With r2SCAN+rVV10 with HSE06 band edges, we obtain for O substituting for Sb (O_{Sb}) in Cs₃Al₂Sb₃ (space group P2₁/m, no. 11) (2e site (0.68, 0.25, 0.27)) a donor level (+/0) above Ev of 1.21 eV and a donor level (+/0) below Ec of 0.05 eV.
Calculations on CsMgAuS₂ (space group Cmme, no. 67) with HSE06+BSE yield a BSE refractive index at 589 nm of 2.402.
With r²SCAN, we obtain for Cs₂Zn₃SiP₄ (space group C222, no. 21) an energy above hull (E_hull) of 0.0 meV per atom, a cohesive energy of 2.89 eV/atom and a density of 4.27 g/cm³.
Calculations on conduction electrons in corundum-type Mg₄Ta₂O₉ with r2SCAN + SOC yield an absolute Seebeck coefficient S(T = 600 K) at doping level N = 1e+18 cm⁻³ of -646 uV/K, an absolute Seebeck coefficient S(T = 600 K) at doping level N = 1e+19 cm⁻³ of -448 uV/K and an absolute Seebeck coefficient S(T = 600 K) at doping level N = 1e+20 cm⁻³ of -256 uV/K.
Calculations on Zr₃W₂ (space group I4/mmm, no. 139) with r²SCAN yield a DOS within ~0.2 eV of EF of 1.379 states/eV per atom, an isotropic shear modulus μ (Hill approximation) of 35.49 GPa, an E_VRH of 97.16 GPa, a second-order elastic constant C11 of 189.7 GPa, a second-order elastic constant C12 of 107.8 GPa and a second-order elastic constant C13 of 94.38 GPa.
With PET-OMat-S (machine-learned potential), we obtain for ScSe (scandium monoselenide) (space group P6₃/mmc, no. 194) a V/N of 21.1 Å³/atom. In the lab, ScSe (Fm-3m) shows a volume of 20.09 Å³/atom (diffraction).
With r²SCAN, we obtain for CuMg2IrO6 (space group P1) a V/N of 10.3 Å³/atom.
Calculations on CoNi (space group I4₁/amd, no. 141) with r²SCAN yield an interband imaginary permittivity ε″ at 3 eV of 15 and an interband imaginary permittivity ε″ at 5 eV of 3.9.
With r²SCAN, we obtain for Mn₄Ru₃Ga₂ (space group P1̄, no. 2) a maximum magnetic moment on an individual atom of 3.61 μB, a μ0M of 0.00 T, an abs(P(EF)) of 0.00 % and an energy advantage of parallel spin alignment over the best alternative arrangement of -286 meV per magnetic atom.
Calculations on amorphous Zr66Ta34 with r²SCAN (remark: a learned potential made the glass; some cells are partly ordered) yield a harmonic cV at 500 K of 0.202 J/(g K) and a harmonic cV at 600 K of 0.203 J/(g K).
With r2SCAN+rVV10 with HSE06 band edges, we obtain for a GaSe/PtSeTe heterobilayer (remark: this method failed a lab check: barrier for holes) a valence band offset of PtSeTe with respect to GaSe of 1.499 eV.
Calculations on ordered Ta₀.₈Nb₀.₂W (space group P4/mmm, no. 123) with HSE06 yield a calculated band gap of 0.00 eV.
Calculations on the TiCu₃(011) surface (space group Pmmn, no. 59) with r²SCAN yield a surface formation energy of 2.01 J/m^2.
With r2SCAN+rVV10, we obtain for Cd4TeSeS2 (space group I-42m) (at 300 K) a lattice thermal conductivity of 4.2 W m-1 K-1, a lattice thermal conductivity κl in the absence of isotopic disorder of 4.3 W m-1 K-1, a lattice thermal conductivity κL for 100 nm grains of 2.1 W m-1 K-1, a lattice thermal diffusivity of 3.0 mm²/s, a volumetric heat capacity at constant volume of 1.40 MJ/(m³ K) and an anharmonic linewidth/frequency (heat-capacity-weighted, %) of 2.2.
Calculations on Sr4Ga3Ge (space group Pmm2) with r²SCAN yield a compression modulus of 34 GPa.
With r²SCAN, we obtain for a neutral missing La atom (V_{La}) in La₆YS₈ (space group I4/mmm, no. 139) (30-atom supercell, referenced to the pure elements) (remark: doubtful) an energy of formation of 2.71 eV.
Calculations on Mg3MoN4 (space group P2/c) with r²SCAN yield a density of 4.59 g/cm³, an energy above the lowest-energy combination of other phases of 102 meV per atom and a cohesive energy of 4.64 eV/atom.
With r²SCAN, we obtain for Li₄PN₃ (space group Cc, no. 9) a P 3p PDOS per atom integrated over occupied states of 1.6, a VBM-referenced center of mass of the occupied P 3p partial DOS of -4.59 eV, a N 2p PDOS per atom integrated over occupied states of 4.6 and a VBM-referenced center of mass of the occupied N 2p partial DOS of -2.49 eV.
Calculations on NbP(101) [I4₁md] on RbGeI₃(100) [Pm3̄m], fit 3 with r2SCAN+rVV10 (remark: this method failed a lab check: work of separation) yield a work of interfacial separation of 1.16 J/m^2.
Calculations on NaAgBaFeV₂O₈ (space group P3m1, no. 156) ((0001)-plane biaxial strain: -1%) with HSE06 (remark: doubtful: a missing or small moment may come from starting with too little spin, or none) yield a shortest bond length from Fe to its first coordination sphere of 1.975 Å and a longest Fe–neighbour distance in the first coordination sphere of 1.979 Å.
With r²SCAN, we obtain for LaPtZn₄ (space group Pmma, no. 51) a La 5d PDOS at EF (states/eV/La atom) of 1.18, a La 4f PDOS at EF (states/eV/La atom) of 0.15, a Pt 5d PDOS at EF (states/eV/Pt atom) of 0.19 and a Zn 3d PDOS at EF (states/eV/Zn atom) of 0.009.
With r2SCAN+rVV10, we obtain for TlAuCl₂F₂ (space group C2/c, no. 15) a principal component of the electric field gradient at the thallium site of -5.71 ×10²¹ V/m², a principal component of the electric field gradient at the chlorine site of 26.6 ×10²¹ V/m², an asymmetry parameter of the electric field gradient at Cl of 0.08, an abs(CQ) for Cl of 52.5 MHz and a frequency of the uppermost Cl NQR line of 26.3 MHz.
Calculations on CdHfN₂ (space group R3̄m, no. 166) ((0001)-plane biaxial strain: +0.8%) with HSE06 yield a calculated band gap of 2.79 eV.
With r2SCAN+U and HSE06, we obtain for Mn₂FeGaO₆ (space group P1, no. 1) (remark: signs depend on the cell's orientation) a piezoelectric constant d31 of -2.8 pC/N, a piezoelectric constant d32 of -0.6 pC/N, a piezoelectric constant d33 of -0.7 pC/N, a piezoelectric constant d34 of 10.3 pC/N, a piezoelectric constant d35 of -0.8 pC/N and a piezoelectric constant d36 of 2.4 pC/N.
Calculations on NpNi₂Si₂ (space group I4/mmm, no. 139) with r²SCAN (remark: doubtful: the cell isn't fully relaxed) yield a DOS within ~0.4 eV of EF of 1.030 states/eV per atom, a spin polarisation near the Fermi level of -7.98 % and a largest atomic spin magnetic moment of 3.604 μB.
With HSE06, we obtain for interstitial Li in rock-salt BaTe (space group Fm-3m) a donor level (+/0) above Ev of 2.26 eV and a donor level (+/0) below Ec of 0.04 eV.
With HSE06, we obtain for the K₄(H₆TeO₆)(P₄O₁₂)·2H₂O(112̄) surface (space group C2/c, no. 15) (outermost layer H (out of H₂O₃), subsurface O (out of K₂HO₂), O, H, K₂HO (out of K₂HO₂), KO₂P, HO₃ (out of H₂O₃) and P, from the bulk band edges) a surface IP of 7.79 eV.
With r2SCAN shifted to the HSE06 gap, we obtain for Sm2EuBeO5 (space group P21/c) a long-wavelength refractive index of 2.07, a high-frequency dielectric constant ε∞ of 4.28, a 589 nm refractive index of 2.15, a long-wavelength birefringence of 0.044, a 589 nm birefringence of 0.048 and an E_onset (direct absorption, α = 1/μm) of 2.63 eV.
Calculations on wurtzite Si₀.₅Ge₀.₅ (space group P6₃mc, no. 186) with GFN1-xTB (tight binding) yield a V/N of 23.2 Å³/atom.
With r²SCAN, we obtain for the (100) surface of HfWTc2 (space group Fm-3m) a work function φ of 3.51 eV.
With PBEsol, we obtain for In2Al3GaAs4P2 (space group Cm) (at 1 GPa) a calculated lowest direct band-gap energy E_dir of 0.623 eV.
Calculations on ScMg₂Pt (space group Cmcm, no. 63) with r²SCAN yield a single-crystal elastic constant C44 of 36.0 GPa, a single-crystal elastic constant C55 of 58.5 GPa and a single-crystal elastic constant C66 of 36.0 GPa.